Calculated properties

* C16H4F6P2Te2 (No. 2): r²SCAN+rVV10 computed energy band gap 1.23 eV
* In4Sb2S9 (No. 165): HSE06 computed energy band gap 1.46 eV
* SbS2 (No. 12): LDA computed energy band gap 0.80 eV
* MgZn5Se4Te2 (No. 157): r²SCANh computed energy band gap 2.35 eV
* Mg3Pd(OH)6Cl2 (No. 12): HSE06 computed energy band gap 3.58 eV
* Fr2LiBiBr6 (No. 225): HSE06 computed energy band gap 3.68 eV
* Au3Pd2 (No. 139): mBEEF computed energy band gap 0.00 eV
* Sc2S3 (No. 12): r²SCAN computed energy band gap 1.08 eV; vs measured: Sc2S3 (Fddd): band gap 2.8 eV
* AlB3N4 (No. 115): HSE06 computed energy band gap 4.77 eV
* Co2AlSi2 (No. 164): r²SCAN computed energy band gap 0.00 eV
* Li2Be2O3 (C2/c): HSE06 computed energy band gap 8.47 eV
* Fr3NaCd2F9 (P-3m1): HSE06 computed energy band gap 0.00 eV
* Y3MgAlS7 (No. 173): r²SCAN computed energy band gap 2.94 eV
* BaTa4S6 (No. 123): PBEsol computed energy band gap 0.00 eV
* Rb2AgCdF6 (No. 139): r²SCAN computed energy band gap 0.60 eV
* FeCoGaSi (No. 216): HSE06 computed energy band gap 0.00 eV
* KTlPaBr6 (No. 163): HSE06 computed energy band gap 3.32 eV
* CsPbInCl6 (No. 149), -2.4% uniaxial strain along [11-20]: HSE06 computed energy band gap 4.57 eV
* Na3Ca3P2Sb (P-62m): TASK computed energy band gap 1.82 eV
* Ga5P4As (No. 119): HSE06 computed energy band gap 2.19 eV; vs measured: Ga5P4As (alloy, F-43m): band gap 2.2 eV (300 K)
* CoPt2Cu2Al (No. 42), at 3 GPa: EV93 computed energy band gap 0.00 eV
* LaRu6Ge3Si (No. 187): r²SCAN computed energy band gap 0.00 eV
* C12H12N6O2 (P21/c): r²SCAN+rVV10 computed energy band gap 3.03 eV
* Be2Zn3SSe4 (No. 160): r²SCAN0 computed energy band gap 4.11 eV